- sillimanite (Al2SiO5), N-on-O substitution, 8d (0.22, 0.01, 0.87), at the defect's most favourable chemical potentials: r2SCAN with HSE06 band edges (remark: further charges may be stable) E_form at the VBM (q = 0) 2.27 eV, E_form at the VBM (q = -1) 5.35 eV
- Nb2O2(SO4)3 (space group #33), interstitial Li, in the growth environment that most promotes this defect: r2SCAN with HSE06 band edges E_form (EF at midgap) -0.25 eV
- Cu2MgSiTe4 (space group #121), conduction electrons: r2SCAN + spin-orbit coupling (remark: The undoped crystal's own electrons and holes change the coefficient by 10 μV/K or more up to 10¹⁸ per cm³ at 900 K, and the second set's often at heavier doping and lower temperature too. Those values hang on the gap, and on giving electrons and holes the same relaxation time. r2SCAN usually makes a gap too narrow. HSE06 gives these bands a gap of 1.37 eV) peak thermoelectric power factor per relaxation time at 300 K for a thermopower magnitude of 100 μV/K or more 5.4 ×10¹⁰ W/(m K² s), peak thermoelectric power factor per relaxation time at 600 K for a thermopower magnitude of 100 μV/K or more 22 ×10¹⁰ W/(m K² s)
- Ru2Co2PtAl5 (space group #99), neutral Al monovacancy (site 1 of 5), 40 atoms per supercell: r²SCAN average outward breathing displacement of the defect's nearest neighbours -0.019 angstrom, largest displacement of a host atom 0.085 angstrom
- La4Cu3Ge (space group #25): MACE-MPA-0 (machine-learned potential) Hill shear modulus 9.89 GPa, Hill-averaged Young's modulus 27.50 GPa, maximum phonon frequency at Γ (simulation cell) 147.8 cm^-1, VRH Poisson's ratio 0.390, vL (polycrystal) 2.867 km s⁻¹, transverse wave speed cT in a polycrystalline solid 1.216 km s⁻¹
- Cs3AlAs2(001) surface (space group #14), top layer Cs, then Cs and As: r2SCAN+rVV10 E_CBM − ESS (lowest unoccupied surface state) 0.17 eV, scalar surface stress ½ Tr f (positive if tensile) 0.2 N/m
- Al2Si2O7 (space group #15), O self-interstitial: r2SCAN with HSE06 band edges double donor level (2+/+) below Ec 7.09 eV, donor level (+/0) above Ev 1.70 eV, donor level (+/0) below Ec 5.48 eV, acceptor level (0/−) above Ev 3.08 eV, acceptor level (0/−) below Ec 4.11 eV
- iridium(111)/hexagonal cadmium selenide (10-10) stack: r2SCAN+rVV10 (remark: this method failed a lab check: work of separation) work of interfacial separation 1.55 J/m^2
- SrAuZn2Ga (space group I4mm): r²SCAN mean atomic volume 20.7 A^3/atom
- Rb2In2(Te4O10)(TeO3)2 (space group #2), interstitial H: r2SCAN with HSE06 band edges ZPL energy for hole capture by the 0 charge state 2.84 eV, reorganization energy for hole capture by the q = 0 defect 1.53 eV, mean phonon energy ħω for hole capture at q = 0 42 meV, Huang–Rhys factor S (lower bound, hole capture, q = 0) 36.3, crossing-point barrier for nonradiative multiphonon hole capture by the center in charge state 0 0.28 eV, luminescence peak if a centre of charge 0 captures a hole radiatively 1.31 eV
- SrCa7Mn7TiO22 (space group #8): HSE theoretical electronic band gap 0.00 eV
- K3In2As3 (space group Cmce): r2SCAN+rVV10 mean atomic volume 30.8 A^3/atom [experiment: volume = 31.15 Å³/atom (diffraction)]